First-principles data

BaMgCu2 (R-3m)
functional: DFT-HSE06
softest optical mode frequency at q = 0 (negative if unstable): 62.04 cm-1

a-Ta-Nb-Zr-La-O (cation ratio Ta:Nb:Zr:La = 66:18:11:5)
functional: r²SCAN+rVV10
remark: a learned potential made the glass
mean Z*_La: 4.62 e
mean Z*_Nb: 6.14 e
mean Z*_O: -2.49 e
mean Z*_Ta: 6.09 e
mean Z*_Zr: 5.55 e

rhombohedral cadmium zinc selenide (Cd3ZnSe4) (R3m), at 4 GPa
functional: DFT-PBEsol
softest optical mode frequency at q = 0 (negative if unstable): 20.23 cm-1

orthorhombic Cu3P4S3I3 (Pnma)
functional: r²SCAN+rVV10
mh* (∥ a): 0.87 m₀
hole eff. mass (b direction): 1.3 m₀
hole mass parallel to the c-axis: 1.6 m₀

trigonal Al3Ca3SbSi2O14 (P321)
functional: DFT-r2SCAN
heat capacity per unit mass at 300 K: 0.657 kJ/(kg K)

Ti2TaGe2 (P4/mbm), (100) surface, 10.2 Å film
functional: DFT-r2SCAN
γ_surf: 2.49 J m⁻²

TlGaO2 (Ima2)
functional: DFT-r2SCAN
calculated bandgap energy: 2.76 eV

rhombohedral manganese platinum fluoride (MnPtF6) (R-3)
functional: r²SCAN+U
shear modulus G: 21.3 GPa
Young's modulus (Y): 51.4 GPa
ν: 0.21
ρ: 5.71 g/cm³
incompressibility K: 25.7 GPa
universal anisotropy: 4.2
expt.: density 5.64 g/cm³ (LiSbF6 type, powder)

orthorhombic Co2SiO4 (Pnma)
functional: r²SCAN+U
Co-projected ⟨ωph⟩: 204 cm-1
Si-projected ⟨ωph⟩: 576 cm-1
O-projected ⟨ωph⟩: 486 cm-1

CaPu2Te4 (I-42d)
functional: r²SCAN+rVV10
Pu local moment: 5.00 μB
Te local moment: -0.11 μB

monoclinic intermetallic Sr2RhZn2 (C2/m)
functional: DFT-r2SCAN
elastic modulus c44: 21.4 GPa
elastic modulus c55: 17.8 GPa
elastic modulus c66: 18.3 GPa
elastic modulus c15: 0.3 GPa
elastic modulus c25: 5.9 GPa
elastic modulus c35: -3.1 GPa

B2 RuZr (Pm-3m)
functional: BEEF-vdW, with its ensemble's spread
formation energy per atom: -0.68 eV atom⁻¹
expt.: formation enthalpy -137 kJ/mol, or -0.712 eV/atom (calorimetry)

hexagonal BaCuCO3F2 (P6_3/m)
functional: DFT-r2SCAN
√⟨u²⟩ per Cartesian component for Ba at 298 K: 0.094 Å
√⟨u²⟩ per Cartesian component for Cu at 298 K: 0.096 Å
√⟨u²⟩ per Cartesian component for C at 298 K: 0.083 Å
√⟨u²⟩ per Cartesian component for O at 298 K: 0.099 Å
√⟨u²⟩ per Cartesian component for F at 298 K: 0.120 Å

hexagonal intermetallic Ni3InSn5 (P6/mmm)
functional: DFT-r2SCAN
(ρλ)_max (worst transport axis): 13.1 ×10⁻¹⁶ Ω m²

TiTaFeCo (F-43m)
functional: DFT-PBEsol
θD^el: 367.8 K

hexagonal zirconium telluride (ZrTe2) (P6_3mc)
functional: r²SCAN+rVV10
E_exfol: 19.1 meV/Å²
energy cost per atom of exfoliating a layer: 88 meV/atom
monolayer density of states at the Fermi level: 0.22 per eV per atom
single-layer band overlap: 0.18 eV
monolayer work function: 4.97 eV

tetragonal intermetallic YTiCo (P4/nmm)
functional: DFT-r2SCAN
interband contribution to ε2 at 3 eV: 19
interband contribution to ε2 at 5 eV: 7.7

Ac3Mg2VO9 (P-3m1)
functional: DFT-r2SCAN
magnitude of the V quadrupole coupling constant: 0.632 MHz
highest pure quadrupole resonance frequency of vanadium: 0.135 MHz

titanium(0001) (P6_3/mmc)/aluminum antimonide (111)B (F-43m)
functional: r²SCAN+rVV10
remark: this method failed a lab check: work of separation
work of separation: 3.01 J m⁻²

orthorhombic gallium aluminum nitride (GaAl3N4) (Pmn2_1)
functional: DFT-r2SCAN
temperature derivative of the energy gap at 300 K: -0.45 meV/K
zero-point renormalisation (ZPR) of Eg: -395 meV
band-gap renormalisation ΔEg at T = 300 K: -459 meV
change in band gap from 0 to 300 K: -64 meV
mean ε∞: 4.50

tetragonal intermetallic Ta5GaSn2 (I4/mcm)
functional: DFT-r2SCAN
density of states at the Fermi level with spin-orbit coupling: 0.47 per eV per atom

triclinic Sn13AcLaBa13O42 (P1)
functional: B3LYP
atomic volume: 14.9 Å³/atom

hexagonal PF5 (P6_3/mmc)
functional: rev-vdW-DF2
ρ: 2.55 g/cm³
decomposition energy (negative if stable): -810 meV/atom

tetragonal copper manganese selenide (Cu4MnSe4) (I-42m)
functional: DFT-HSE06
N(E) within ~0.2 eV of EF: 0.328 states/eV per atom
electron spin polarization in an energy window around EF: 72.07 %
maximum site-projected spin moment: 4.165 μB

triclinic barium bismuth ruthenium oxide (Ba3Bi2RuO9) (P-1)
functional: DFT-r2SCAN
rms vibrational amplitude of Ba in the a direction at 298 K: 0.099 Å
r.m.s. amplitude of vibration of barium parallel to the b axis at 298 K: 0.100 Å
root mean square atomic displacement (Ba, ∥ c, 298 K): 0.099 Å
rms vibrational amplitude of Bi in the a direction at 298 K: 0.074 Å
r.m.s. amplitude of vibration of bismuth parallel to the b axis at 298 K: 0.075 Å
root mean square atomic displacement (Bi, ∥ c, 298 K): 0.075 Å

tetragonal intermetallic Sc3Mg2Al (P4/mmm)
functional: DFT-r2SCAN
Sc 3d electron count per atom (filled states): 2.0
Sc 3d-band center vs. EF (occupied states): -1.15 eV
Al 3p electron count per atom (filled states): 2.7
Al 3p-band center vs. EF (occupied states): -2.29 eV

Pm-3m YZn(111) on Fm-3m Co(111)
functional: r²SCAN+rVV10
work of separation: 3.34 J m⁻²
shortest interatomic distance across the interface: 2.46 Å
ΔΦ (YZn relative to Co): -1.31 eV

orthorhombic intermetallic MnCo5Al6 (Cmmm)
functional: DFT-r2SCAN
elastic modulus c44: 150 GPa
elastic modulus c55: 153 GPa
elastic modulus c66: 61.9 GPa

tetragonal Bi2O2Se (I4/mmm), +1.2% shear strain between [100] and [001]
functional: DFT-PBEsol
softest optical mode frequency at q = 0 (negative if unstable): 54.36 cm-1
orientation-averaged phonon thermal conductivity at 300 K: 2.682 W/mK
lattice thermal conductivity κ⊥ (normal to c) at 300 K: 3.235 W/mK
κph ∥ c at 300 K: 1.574 W/mK
directionally averaged lattice thermal conductivity at 300 K without isotope scattering: 2.700 W/mK
expt.: unstrained Bi2O2Se (I4/mmm): thermal conductivity 1 W/(m K) (polycrystal, 295 K, measured total); unstrained Bi2O2Se (I4/mmm): thermal conductivity 1.74 W/(m K) (single crystal, in the basal plane, 300 K, frequency-domain thermoreflectance), thermal conductivity 0.92 W/(m K) (single crystal, along c, 300 K, frequency-domain thermoreflectance)

triclinic Re2O4Cl5 (P1)
functional: r²SCAN+rVV10
Re–O nearest-neighbor distance: 1.66 Å
Re–Cl nearest-neighbor distance: 2.19 Å

NbW3SSe7 (P3m1), at 1.5 GPa
functional: LAK
N(E) within ~0.4 eV of EF: 0.211 states/eV per atom

RbYTe4 (P4/nbm)
functional: r²SCAN+rVV10
mean Bader atomic volume of rubidium: 29.8 Å3
mean Bader atomic volume of yttrium: 16.4 Å3
mean Bader atomic volume of tellurium: 41.0 Å3